Calculations on orthorhombic GaIrO4 (space group Cmmm) (spin-unpolarized) with DFT (r2SCAN) yield a volume per atom of 10 A^3/atom.
With DFT (PBEsol), we obtain for NaLa2TaO6 (space group P21/c) a volume per atom of 14 A^3/atom.
With HSEsol, we obtain for Y2CdSe4 (space group P2/m) a volume per atom of 26 A^3/atom.
With DFT (r2SCAN), we obtain for trigonal AsF12Na2Sb (space group P-3) a volume per atom of 14 A^3/atom.
With SCAN, we obtain for Cu (space group Fm-3m) a volume per atom of 11 A^3/atom. As measured, it has a volume of 11.60 Å³/atom (diffraction).
With SevenNet-0 (machine-learned potential), we obtain for 1T-palladium ditelluride (biaxial ε∥ = +0.8%, (0001) plane) a volume per atom of 26 A^3/atom. Experimentally, unstrained PdTe2 (P-3m1) has a volume of 23.90 Å³/atom (113 K, diffraction).
Calculations on cubic IrPS (space group P213) with r2SCAN+rVV10 yield a volume per atom of 15 A^3/atom.
With DFT (r2SCAN), we obtain for hexagonal Ba4O9Ta2 (space group P-6) a volume per atom of 18 A^3/atom. In the lab, Ba4O9Ta2 (P63/m) shows a volume of 17.83 Å³/atom (diffraction).
Calculations on orthorhombic CdNa2O4Si (space group Pmn21) with DFT (r2SCAN) yield a volume per atom of 14 A^3/atom.
Calculations on AuCu3-type In3Y (biaxial ε∥ = +1.5%, (001) plane) with DFT-LDA yield a volume per atom of 23 A^3/atom. Experiment gives unstrained In3Y (Pm-3m) a volume of 24.33 Å³/atom (diffraction).
With DFT (r2SCAN), we obtain for orthorhombic AlGa2Sb3 (space group Imm2) a volume per atom of 29 A^3/atom.
Calculations on tetragonal NiO2Rb2 (space group I4/mmm) with r2SCAN+rVV10 yield a volume per atom of 22 A^3/atom. Experiment gives it a volume of 22.82 Å³/atom (diffraction).